First-principles data

We ran r²SCAN+U on FeNaO2 (space group Pna21) and found that its crystal density is 3.39 g/cm^3 and its energy relative to the most stable decomposition products is -53 meV per atom. Measurements on it find a density of 3.36 g/cm³ (β, orthorhombic, calculated from X-ray cell).

When γ-TiAl (space group P4/mmm) (+3% biaxial strain in the (001) plane, other dimensions held) is calculated with PBEsol, the average nearest-neighbor distance ⟨dNN⟩ is 2.866 Å, the minimum first-shell distance around Ti is 2.866 Å and the longest Ti–neighbour distance in the first coordination sphere is 2.882 Å.

We ran r²SCAN, for the best-conducting or the mean polarisation on TaNbC2 (space group R-3m) (remark: above a zero of ε1 at 2.50 eV that is too damped to count) and found that its lowest plasmon energy for the electric field along the most conductive direction or averaged over directions is 18.35 eV.

We ran PBE+D3(BJ) on 2H-SnS2 (space group P-3m1) (+1.6% biaxial strain in the (0001) plane) and found that its computed E_gap is 1.04 eV. Measurements on unstrained SnS2 (CdI2 type, berndtite, P-3m1) find a band gap of 2.2 eV.

When a sheet of 2H-NbS2 (3 layers) is calculated with optB88-vdW, the energy of cleavage is 0.47 J m⁻².

We ran a fit to the RPA's screening (on r²SCAN's bands) on BaF6Si (space group F-43m) and found that its range-separation parameter μ is 1.43 Å⁻¹.

When CaAl2As2 (space group R-3m) is calculated with r²SCAN+rVV10, averaged at 300 K, the ⟨mh*⟩ is 0.22 m_e.

We ran r2SCAN on Co2Hf3Ru (space group P-3m1) and found that its heat of formation is -0.54 eV per atom.

When v_Ru (q = 0) in Al4CuRu (space group R-3m) (24-atom cell) is calculated with BLYP, the electronic density of states near the Fermi level (within about 0.4 eV) is 0.391 states/eV per atom.

When Td-MoTe2 is calculated with r²SCAN+rVV10, the volume is 26.1 Å3/atom. When MoTe2 (P63/mmc) is measured, the volume is 24.96 Å³/atom (diffraction).

When BaOsO3 (space group Pm-3m) is calculated with r2SCAN, the largest site-resolved magnetic moment is 0.85 μ_B, the μ0M is 0.00 T, the abs((N_↑ − N_↓)/(N_↑ + N_↓)) at EF is 0.0 % and the ferromagnetic stabilization energy relative to the lowest competing magnetic order is -7 meV per magnetic atom.

We ran HSE06 on YCdSbTe (space group P3m1) and found that its net spin moment is 0.00 Bohr magnetons per atom.